Simulation summary

Within r2SCAN+rVV10, monoclinic CaC$_{2}$O$_{4}$N$_{4}$H$_{6}$ in P2$_{1}$/c is found to have an electrons per atom (filled shells, C 2p) of 1.5, a band centre from the valence band top (filled shells, C 2p) of -5.70 eV, an electrons per atom (filled shells, O 2p) of 4.8, a band centre from the valence band top (filled shells, O 2p) of -2.86 eV, an electrons per atom (filled shells, N 2p) of 3.8 and a band centre from the valence band top (filled shells, N 2p) of -4.77 eV. the monoclinic SrBi$_{2}$O$_{4}$(100)/rhombohedral PrAlO$_{3}$(11-20) heterojunction was studied in r2SCAN+rVV10 with HSE06 band edges (remark: 4f levels left out), where its valence offset (film less substrate) equals 1.47 eV and its conduction offset (film less substrate) equals -0.442 eV. AgAuAl2Te4 in I-4 was studied in r2SCAN+rVV10, where its mean phonon frequency (Ag) equals 82 cm-1, its mean phonon frequency (Au) equals 50 cm-1, its mean phonon frequency (Al) equals 278 cm-1 and its mean phonon frequency (Te) equals 113 cm-1. ScGa$_{2}$ on top of diamond(110) was studied in DFT-r2SCAN, where its interface energy equals 3.57 J/m². Within HSE06 + SOC, holes in monoclinic RhSiTe in P2$_{1}$/c is found to have a Seebeck coefficient at 600 K (doping 1e+18 per cm³) of 658 μV/K, a Seebeck coefficient at 600 K (doping 1e+19 per cm³) of 460 μV/K, a Seebeck coefficient at 600 K (doping 1e+20 per cm³) of 269 μV/K and a Seebeck coefficient at 600 K (doping 1e+21 per cm³) of 110 μV/K. Within DFT-r2SCAN, Li3Sc2NpSe6 in C2/m is found to have a volume of 22 Å³/atom. Within DFT-r2SCAN, tetragonal CaLa$_{2}$Sn$_{9}$ in P4/mmm is found to have a plasma frequency of 6.11 eV, a rms Fermi velocity of 8.64 ×10⁵ m/s, a resistivity times mean free path of 12.4 ×10⁻¹⁶ Ω m², a lowest plasma frequency of 6.03 eV, a highest plasma frequency of 6.25 eV and a resistivity times mean free path along best axis of 11.8 ×10⁻¹⁶ Ω m². Within r2SCAN+U+rVV10, trigonal MnZrBr$_{6}$ in P-31c is found to have a hole mass (in the ab plane) of 6.3 m_e and a hole mass (along c) of 46 m_e. Within DFT-r2SCAN, tetragonal GdZrCu$_{4}$Si$_{4}$ in P4/mmm is found to have a bulk modulus of 138 GPa. orthorhombic AlMo$_{3}$N$_{5}$ in Cmc2$_{1}$ was studied in DFT-r2SCAN, where its density equals 6.98 g/cm³, its energy above competing phases equals 42 meV/atom and its cohesive energy equals 5.69 eV/atom. Within DFT-HSE06, orthorhombic SrGdAuSe$_{3}$ in Cmcm is found to have a calculated least direct gap of 2.00 eV and a calculated band gap with spin-orbit coupling of 1.89 eV. Within r2SCAN+rVV10, orthorhombic VB(111) grown on orthorhombic Cu$_{3}$Al(100) is found to have a work of separation of 3.45 J/m², a shortest distance across of 2.04 Å and a contact potential of -0.23 eV. A (0001)-oriented surface of trigonal BaSb$_{2}$O$_{6}$ in P-31m (top layer a half-occupied layer of Ba, then 3 O) was studied in DFT-r2SCAN, where its surface energy equals 0.8 J/m2. tetragonal Zn$_{4}$Al$_{5}$ in I4/mmm was studied in DFT-r2SCAN, where its states at the Fermi level per eV per atom of its element (Zn 3d) equals 0.014 and its states at the Fermi level per eV per atom of its element (Al 3p) equals 0.28. rhombohedral CsRhS$_{2}$ in R-3m was studied in DFT-r2SCAN, where its formation energy equals -0.9 eV/atom. a-Sn$_{0.7}$Si$_{0.3}$O$_{2}$/GaN was studied in r2SCAN with hybrid band edges (remark: a learned potential made the glass; this method failed a lab check: barrier for electrons), where its electron barrier equals -0.369 eV. Within DFT-r2SCAN, orthorhombic MoRuP is found to have an elastic constant (C11) of 369 GPa, an elastic constant (C12) of 229 GPa, an elastic constant (C13) of 190 GPa, an elastic constant (C22) of 411 GPa, an elastic constant (C23) of 193 GPa and an elastic constant (C33) of 503 GPa. rhombohedral Mg$_{3}$AsN in R-3c was studied in r2SCAN + SOC, where its valence split off energy equals 0.20 eV, its valence spin splitting equals 0.00 meV, its valence spin splitting coefficient α equals 0.00 eV Å, its conduction spin splitting equals 0.00 meV and its conduction spin splitting coefficient α equals 0.00 eV Å. orthorhombic BaPdGe$_{2}$ in Pmmn was studied in DFT-r2SCAN, where its resistivity times mean free path along worst axis equals 176 ×10⁻¹⁶ Ω m². Electrons in tetragonal InO in I4/mmm was studied in r2SCAN + SOC, where its Seebeck coefficient at 600 K (doping 1e+18 per cm³) equals -363 μV/K, its Seebeck coefficient at 600 K (doping 1e+19 per cm³) equals -178 μV/K and its Seebeck coefficient at 600 K (doping 1e+20 per cm³) equals -55 μV/K. Within DFT-HSE06, monoclinic Ac$_{2}$IrO$_{6}$ in P2$_{1}$/c is found to have a calculated band gap of 2.0 eV. Within r2SCAN+D3, orthorhombic Cs$_{2}$CdSn$_{3}$Se$_{8}$ in P2$_{1}$2$_{1}$2$_{1}$ is found to have a lattice constant a of 7.980 Å, a lattice constant b of 12.746 Å and a lattice constant c of 18.593 Å. Experiment gives Cs2CdSn3Se8 (P212121) a = 7.934, b = 12.734, c = 18.539 Å (293 K, diffraction, on the paper's own axes). Within AM05, monoclinic CaNaAuGeS$_{4}$ in C2 is found to have a calculated band gap of 1.6 eV. hexagonal BaMnO$_{3}$ in P-6m2 was studied in r2SCAN+U, where its distance to the next valence band of its spin equals 0.07 eV. trigonal BaYb$_{2}$Sb$_{2}$ in P-3m1 was studied in r2SCAN+rVV10, where its quadrupole coupling size (Sb) equals 21.9 MHz and its highest NQR line (Sb) equals 6.58 MHz. Within DFT-HSE06, a substitutional C impurity at the O site paired with a substitutional Si impurity at the In site (CO–SiIn) in c-In$_{2}$O$_{3}$ (remark: C_O–Si_In(+3) has rearranged away from the named sites) is found to have a binding energy (positive if they attract) (C_O(+2) + Si_In(+1) → C_O–Si_In(+3)) of 1.29 eV. K2BaAm2O7 in I4/mmm was studied in DFT-r2SCAN, where its nearest neighbours (Am–O) equals 1.96 Å, its nearest neighbours (K–O) equals 2.64 Å and its nearest neighbours (Ba–O) equals 2.94 Å. Within DFT-r2SCAN, cubic PdSnTe in P2$_{1}$3 is found to have a nearest neighbours (Pd–Sn) of 2.71 Å and a nearest neighbours (Pd–Te) of 2.73 Å. Within DFT-HSE06, trigonal Li$_{2}$SnF$_{6}$ in P321 (biaxial ε$_{∥}$ = +1%, (10-10) plane) is found to have a mean electron effective mass of 0.75 m_e. Within DFT-PBEsol, tetragonal Ag$_{3}$AuAl$_{4}$ in P4/mmm is found to have a density of states within about 0.2 eV of the Fermi level of 0.263 states/eV per atom. tetragonal La$_{3}$ZrPd$_{12}$ in P4/mmm was studied in DFT-r2SCAN, where its mean Bader charge (La) equals 1.46 e, its mean Bader charge (Zr) equals 1.81 e and its mean Bader charge (Pd) equals -0.52 e. Within r2SCAN+rVV10, glassy LaO (atomic ratio La:O = 40:60) (remark: a learned potential made the glass) is found to have a density of 6.20 g/cm³.